Computed values

GaAlSb<sub>2</sub> [#160] by DFT-r2SCAN => calculated band gap 0.49 eV
NaLaZr2O6 [Imm2], +3.6% biaxial strain in the (001) plane, other dimensions held by HSE06@PBE => calculated band gap 5.46 eV
GaAl<sub>2</sub>SbAs<sub>2</sub> [#119] by DFT (LDA) => calculated band gap 0.98 eV
BaIrPtAs2 [I-4m2] by DFT-r2SCAN => calculated band gap 0.00 eV
Pb3Po2Se [P-3m1] by r2SCAN+rVV10 => calculated band gap 0.54 eV
SbAl [Pmmn] by DFT-r2SCAN (remark: doubtful: it relaxed to a cell whose proportions differ from the given one's by over 8%) => calculated band gap 0.00 eV; vs experiment: SbAl (F-43m): band gap = 1.6 eV
In2GaAlO6 [R3] by GW (G0W0@PBEsol) => calculated band gap 3.80 eV
CaZn<sub>2</sub>As<sub>2</sub> [#164] by r2SCANh => calculated band gap 1.48 eV
V<sub>3</sub>IrO<sub>8</sub> [#10] by DFT (LDA) => calculated band gap 0.00 eV
c-boron arsenide, biaxially strained by +2.4% in the (001) plane by PBE0@PBE => calculated band gap 1.91 eV; vs experiment: unstrained BAs (zincblende, F-43m): band gap = 1.83 eV (single crystal, UV-Vis transmission)
NHF6 [R3m] by DFT-HSE06 => calculated band gap 5.83 eV
Ti<sub>2</sub>AlN MAX phase, +1% (0001) biaxial strain, out-of-plane dimension fixed by DFT-PBE => calculated band gap 0.00 eV; vs experiment: unstrained Ti2AlN (MAX phase, P63/mmc): band gap = 0 eV (a metal, no gap)
LiNi<sub>8</sub> [#139] by DFT-r2SCAN => calculated band gap 0.00 eV
TiCoAg<sub>2</sub> [#99] by DFT-PBE => calculated band gap 0.00 eV
CdSiSe<sub>2</sub>S [#12] by DFT-HSE06 => calculated band gap 3.15 eV
ScFeCl<sub>6</sub>, 2D slab, strained -1% along both in-plane axes by PW91 => calculated band gap 0.73 eV
cubic lithium sulphide, ε_[111] = -3%, uniaxial by DFT-r2SCAN => calculated band gap 3.75 eV
molybdomenite (lead selenite) by DFT-HSE06 => calculated band gap 4.12 eV; vs experiment: band gap = 3.17 eV
Li<sub>2</sub>PdO<sub>2</sub> [#71] by DFT-HSE06 => calculated band gap 3.21 eV
MoBeB<sub>2</sub> [#12] by DFT-PBE => calculated band gap 0.00 eV
tantalum borate (TaBO<sub>4</sub>) [#31] by DFT-r2SCAN => calculated band gap 3.40 eV
Rb<sub>2</sub>Lu<sub>3</sub>AsS<sub>4</sub> [#166] by DFT-HSE06 => calculated band gap 1.35 eV
CaPbTe<sub>2</sub>, (11-20)-oriented film, approximately 9 Å thick, {110} in cubic notation by DFT-PBEsol => calculated band gap 1.41 eV
SrAlSiH [#156] by DFT-r2SCAN => calculated band gap 0.89 eV; vs experiment: optical gap = 0.63 eV (at an unstated temperature, by optical absorption)